Simulation summary

PBEsol+DMFT run on CrIr₃ (#194), under uniaxial strain of +2.25% in the [0001] direction, other dimensions fixed finished: electronic heat capacity coefficient γ = 12.092 mJ/(mol K²)
PBEsol+DMFT run on MnFe3Al2 (Cmmm), at 4 GPa finished: electronic heat capacity coefficient γ = 69.84 mJ/(mol K²)
PBEsol+DMFT run on LaTiP₂ (#166) finished: electronic heat capacity coefficient γ = 5.688 mJ/(mol K²)
PBEsol+DMFT run on NiCo₂Pd (#156) finished: electronic heat capacity coefficient γ = 57.68 mJ/(mol K²)
PBEsol+DMFT run on NbGeAs (#129), (1 0 0) facet, 7.1 Å thick film finished: electronic heat capacity coefficient γ = 4.371 mJ/(mol K²)
PBEsol+DMFT run on NbO (Pm-3m) finished: electronic heat capacity coefficient γ = 2.560 mJ/(mol K²); vs experimental value: Sommerfeld coefficient = 2.48 mJ/(mol K²) (ordered defect NaCl)
PBEsol+DMFT run on C54 TiSi2 (Fddd) finished: electronic heat capacity coefficient γ = 2.904 mJ/(mol K²); vs experimental value: Sommerfeld coefficient = 3.36 mJ/(mol K²) (from 1.6 to 22 K, from the heat capacity, on a single crystal)
PBEsol+DMFT run on Ti4N3 (Cmmm), -2.25% uniaxial strain along [010] finished: electronic heat capacity coefficient γ = 10.248 mJ/(mol K²)
PBEsol+DMFT run on Ta₃Pd (#223) finished: electronic heat capacity coefficient γ = 7.840 mJ/(mol K²)
PBEsol+DMFT run on Y₂FeAu (#123), +1.5% equibiaxial strain in (001), other strain components zero finished: electronic heat capacity coefficient γ = 16.300 mJ/(mol K²)
PBEsol+DMFT run on WMoPAs₃ (#8) finished: electronic heat capacity coefficient γ = 4.374 mJ/(mol K²)
PBEsol+DMFT run on RhCo₄ (#12) finished: electronic heat capacity coefficient γ = 58.15 mJ/(mol K²)